Poisson's ratio, by material and method

fcc Pt: calculated: BLYP 0.424; r²SCAN 0.409; RPBE 0.398; GGA-PBEsol 0.394; vdW-DF2 0.415; optB88-vdW 0.41; GGA-PBE 0.396; SCAN 0.439 | experiment: 0.38 (293 K)
C14 MgZn2: calculated: r²SCAN 0.26 | experiment: 0.27 (single crystal, from measured single-crystal elastic constants)
trigonal Te: calculated: GGA-PBE 0.213; PBE+D3 0.221; PBE+D3(BJ) 0.23; PET-OMat-S (machine-learned potential) 0.291; LDA 0.242; GGA-PBEsol 0.234; AM05 0.225; r²SCAN 0.216 | experiment: 0.33 (hexagonal)
rock-salt LiBr (Fm-3m): calculated: revPBE+D3 0.205; HSE 0.235; PBE0 0.234; BEEF-vdW 0.239; LDA 0.231; GGA-PBEsol 0.23; rVV10 0.246; GGA-PBE 0.241 | experiment: 0.267 (single crystal, 300 K); 0.253 (rock salt, 295 K, Hill average of single-crystal elastic constants, ultrasonic pulse)
rutile SnO2: calculated: LDA 0.307; LDA+U 0.325; GGA-PBE 0.289; vdW-DF-cx 0.301; BEEF-vdW 0.283; GGA-PBEsol 0.3; HSE 0.293; PBE0 0.294 | experiment: 0.29 (single crystal, Voigt-Reuss-Hill average of ultrasonic elastic constants); 0.294 (rutile, 298 K, Hill average from single-crystal constants, ultrasonic pulse); 0.291 (polycrystal, 293 K)
rock-salt NbC: calculated: PW91 0.218; PBE0 0.215; r²SCAN 0.224; GGA-PBE 0.224; vdW-DF2 0.223; PET-OMat-S (machine-learned potential) 0.275; HSE 0.215; GGA-PBEsol 0.227 | experiment: 0.22 (experiment of Brown et al. 1966); 0.21 (fcc)
Y3Ga5O12 (Ia-3d): calculated: PBE0 0.278; r2SCAN+D4 0.282; HSE 0.277; GGA-PBE 0.278; LDA 0.291; rev-vdW-DF2 0.282; r²SCAN 0.281; GGA-PBEsol 0.286 | experiment: 0.28 (garnet, single crystal, average from measured elastic constants, Brillouin scattering)
Ti2AlC MAX phase: calculated: PET-OMat-S (machine-learned potential) 0.176; LDA 0.182; HSE 0.167; GGA-PBEsol 0.175; optB88-vdW 0.18; r2SCANh 0.171; GGA-PBE 0.176; PBE0 0.181 | experiment: 0.19; 0.169 (300 K, resonant ultrasound spectroscopy)
dhcp Pr (P63/mmc): calculated: r²SCAN 0.28 | experiment: 0.305 (α); 0.31 (α-La type (dhcp))
calcite CaCO3 (R-3c): calculated: r²SCAN 0.32; LDA 0.335; PBE0 0.311; PBE+D3 0.318; MS2 0.317; HSE06+D3 0.318; GGA-PBEsol 0.323; GGA-PBE 0.312 | experiment: 0.316 (calcite, 298 K, Hill average from measured single-crystal stiffnesses, ultrasonic pulse); 0.32 (calcite, isotropic polycrystal average)
Cu3Sn (Cmcm): calculated: r²SCAN 0.33 | experiment: 0.32 (by the pulse-echo method)
hexagonal Ti5Si3: calculated: RPBE 0.221; HSE06+D3 0.211; r²SCAN 0.219; PBE0 0.217; HSE 0.215; GGA-PBEsol 0.227; SCAN 0.225; vdW-DF2 0.233 | experiment: 0.22 (hexagonal D88 (Mn5Si3 type), single crystal, derived from measured single-crystal elastic constants)
tetragonal PbTiO3 (P4mm): calculated: GGA-PBEsol 0.259; r²SCAN 0.25; MACE-MPA-0 (machine-learned potential) 0.263; PET-OMAD-S (machine-learned potential) 0.262; PET-MAD-S 1.6+D3(BJ) (machine-learned potential) 0.251; GGA-PBE 0.251; LDA 0.267; rev-vdW-DF2 0.252 | experiment: 0.2 (perovskite, ceramic, approximate)
altaite (PbTe): calculated: GGA-PBE 0.242; B3LYP 0.234; GGA-PBEsol 0.247; LDA 0.248; PET-MAD-S 1.6 (machine-learned potential) 0.278; HSE 0.237; PBE0 0.24; r²SCAN 0.244 | experiment: 0.27 (cubic, polycrystal, 293 K, isotropic average from single-crystal data); 0.26; 0.256 (isotropic average of measured elastic constants); 0.28 (rock salt, ultrasonic sound velocity)
orthorhombic SnSe (Pnma): calculated: PBE0 0.21; HSEsol 0.234; rev-vdW-DF2 0.243; optB88-vdW 0.253; LDA 0.253; PBE+D3 0.237; GGA-PBE 0.239; HSE06+D3 0.223 | experiment: 0.37 (ultrasonic pulse echo)
Ti3GeC2 MAX phase: calculated: GGA-PBE 0.205; AM05 0.204; LAK 0.201; GGA-PBEsol 0.206; r²SCAN 0.206; PBE0 0.208; LDA 0.209; HSE 0.201 | experiment: 0.19 (300 K, ultrasonic pulse echo); 0.196 (300 K, resonant ultrasound spectroscopy)